Simulation summary

Q: What does r²SCAN give for SmIr2Si2 in I4/mmm?
A: The volume at 300 K is 16.89 Å³/atom, the density at 300 K is 11.62 g/cm³, the static bulk modulus is 179 GPa, the bulk modulus at 0 K is 177 GPa, the bulk modulus at 300 K is 173 GPa and the heat capacity at constant pressure at 300 K is 114.0 J/(mol K).

Task: estimate the r²SCAN result for Cr₃Ga in Pm3̄n, no. 223.
Answer: volume at 300 K 14.55 Å³/atom, density at 300 K 6.44 g/cm³, static bulk modulus 91 GPa, bulk modulus at 0 K 90 GPa, bulk modulus at 300 K 87 GPa and heat capacity at constant pressure at 300 K 96.0 J/(mol K)
When Cr3Ga (Pm-3n) is measured, the volume is 12.58 Å³/atom (diffraction).

Task: estimate the r²SCAN result for ferroelectric LiTaO3 in R3c.
Answer: volume at 300 K 10.68 Å³/atom, density at 300 K 7.33 g/cm³, static bulk modulus 133 GPa, bulk modulus at 0 K 126 GPa, bulk modulus at 300 K 123 GPa and heat capacity at constant pressure at 300 K 96.5 J/(mol K)
When it is measured, the volume is 10.57 Å³/atom (293 K, diffraction), the density is 7450 kg/m³ (single crystal, trigonal 3m), the bulk modulus is 125.9 GPa (single crystal, 298 K, constant E, Reuss value from measured single-crystal elastic constants) and the heat capacity is 102 J/(mol K) (single crystal).

Task: estimate the r²SCAN result for Al4CO4 in Cmc21.
Answer: volume at 300 K 12.48 Å³/atom, density at 300 K 2.72 g/cm³, static bulk modulus 134 GPa, bulk modulus at 0 K 132 GPa, bulk modulus at 300 K 131 GPa and heat capacity at constant pressure at 300 K 142.2 J/(mol K)
When it is measured, the volume is 12.46 Å³/atom (diffraction).